Calculated properties

Within DFT-r2SCAN, Mn1 Na2 Rh2 Se6 in C2/m is found to have an energy above the convex hull of 23 meV atom⁻¹, an energy of cohesion of 3.66 eV atom⁻¹ and a density ρ of 5.34 g cm⁻³. F5 K2 Y1 in Pnma was studied in DFT-HSE06, where its high-frequency relative permittivity equals 2.05, its refractive index equals 1.43, its double refraction equals 0.012, its sub-bandgap reflectance equals 0.031 and its electronic polarizability equals 7.88 Å³ per formula unit. As1 C2 Sb1 Ti4 in P-6m2 was studied in DFT-PBEsol, where its K0 equals 165 GPa. C3 Ti2 V1 in Immm was studied in DFT-r2SCAN, where its product of resistivity and electron mean free path along the least favourable axis equals 15.6 ×10⁻¹⁶ Ω m². Ba2 S2 Se2 Ti1 in I4/mmm was studied in DFT-HSE06, where its calculated band-gap energy equals 0.47 eV. (ClO2)BF4 in Cc was studied in r2SCAN+rVV10, where its K0 equals 19 GPa. Within r2SCAN+rVV10, a-H-N-Si (30 at.% N and 30 at.% Si, balance H, mass density 2.188 g cm⁻³) (remark: a learned potential made the glass; this method failed its lab check; its conductivities tend to be low) is found to have an Allen–Feldman κ at 100 K of 0.324 W m⁻¹ K⁻¹, an Allen–Feldman κ at 150 K of 0.469 W m⁻¹ K⁻¹, an Allen–Feldman κ at 200 K of 0.577 W m⁻¹ K⁻¹, an Allen–Feldman κ at 250 K of 0.663 W m⁻¹ K⁻¹, an Allen–Feldman κ at 400 K of 0.835 W m⁻¹ K⁻¹ and an Allen–Feldman κ at 500 K of 0.901 W m⁻¹ K⁻¹. Within DFT-r2SCAN, Cd1 Si1 Sr1 in P63/mmc is found to have a dip position in the reflection spectrum of 400 nm and a reflectivity at the dip wavelength of 36 %. Within DFT-r2SCAN, Cr on In's site in amorphous InGaZnO4 (mean over sites) (remark: the same calculation in HSE06 failed its lab check; a learned potential made the glass; only 2 of 6 sites gave a value) is found to have a (−1/0) acceptor level above the valence band of 2.64 eV. La3 N1 O1 S2 in C2/m (at T = 300 K) was studied in DFT-r2SCAN, where its median phonon group velocity (heat-carrying modes, κ_max direction) equals 1.8 km s⁻¹ and its median relaxation time of heat-carrying phonons along the highest-κ direction equals 17 ps. Within r2SCAN+rVV10, the (0001) surface of Y4N3 in R-3m is found to have a WF of 4.40 eV. Within DFT-r2SCAN, Er3 N1 O1 S2 in C2/m is found to have an EFG Vzz (O) of -1.46 ×10²¹ V/m², an EFG asymmetry parameter η at the O site of 0.95, a magnitude of CQ(O) of 0.906 MHz, an O NQR frequency ν_NQR (highest line) of 0.241 MHz, an EFG Vzz (N) of -1.79 ×10²¹ V/m² and an EFG asymmetry parameter η at the N site of 0.39. Within DFT-PBEsol, Au1 Ni3 Sn2 in P63/mmc (remark: doubtful) is found to have an electronic density of states near the Fermi level (within about 0.4 eV) of 0.524 states/eV per atom. Within DFT-HSE06, a substitutional Nb impurity at the Al site (Nb_{Al}) in corundum (Al2O3) is found to have a full width at half maximum of the emission band at 300 K for hole capture at charge 0 of 0.78 eV. Ba1 C1 O3 in R3m was studied in DFT-r2SCAN, where its calculated direct gap Eg^dir equals 5.38 eV. Within DFT-r2SCAN, the 151Eu Mössbauer spectrum of Eu1 Hf1 O7 Si2 in C2 is found to have a Eu isomer shift relative to EuF3 of -12.9 mm/s, a quadrupole coupling eQV_zz at the Eu site of 34.33 mm/s, an EFG Vzz (Eu) of 27.3 ×10²¹ V/m² and an EFG asymmetry parameter η at the Eu site of 0.65. Be1 O6 P2 in C2221 was studied in DFT-r2SCAN, where its average volume per atom equals 12.7 Å^3/atom. In the lab, it shows a volume of 12.13 Å³/atom (diffraction). Within r2SCAN+rVV10, SrCa3Pd in Pmn21 is found to have a Pd 4d orbital occupancy per atom of 9.7 and a band center ε_4d − EF of occupied Pd states of -3.28 eV. Within DFT-r2SCAN, a neutral Rh-site vacancy (V_{Rh}) in Rh1 Sc1 Si2 in Pnma is found to have a vacancy-induced Δμ_tot of 0.00 μB. Within HISS, Cs2K3AuO2Te in P-4m2 is found to have a calculated band-gap energy of 2.88 eV. Within r2SCAN+rVV10, Au1 Br6 Tl1 in P-1 is found to have an area-normalized exfoliation energy of 13.4 meV/Å², an exfoliation energy per atom of 72 meV atom⁻¹ and a single-layer ionisation potential of 7.15 eV. Pd2Pt5Ga in Pbam was studied in DFT-r2SCAN, where its avg. Bader vol. (Pd) equals 14.1 Å^3, its avg. Bader vol. (Pt) equals 16.3 Å^3 and its avg. Bader vol. (Ga) equals 10.6 Å^3. A substitutional In impurity at the Zn site (In_{Zn}) in ZnAl2O4 spinel (growth conditions giving the lowest defect formation energy) was studied in r2SCAN with HSE06 band edges (remark: further charges may be stable), where its energy of defect formation with the Fermi level at the gap centre equals 0.17 eV. InZr5S8 in C2/m was studied in DFT-r2SCAN, where its ε2 at 0.5 eV excluding the intraband (Drude) term equals 38, its ε2 at 0.75 eV excluding the intraband (Drude) term equals 27, its ε2 at 1 eV excluding the intraband (Drude) term equals 20, its ε2 at 1.25 eV excluding the intraband (Drude) term equals 14, its ε2 at 1.5 eV excluding the intraband (Drude) term equals 7.7 and its ε2 at 2 eV excluding the intraband (Drude) term equals 3.8.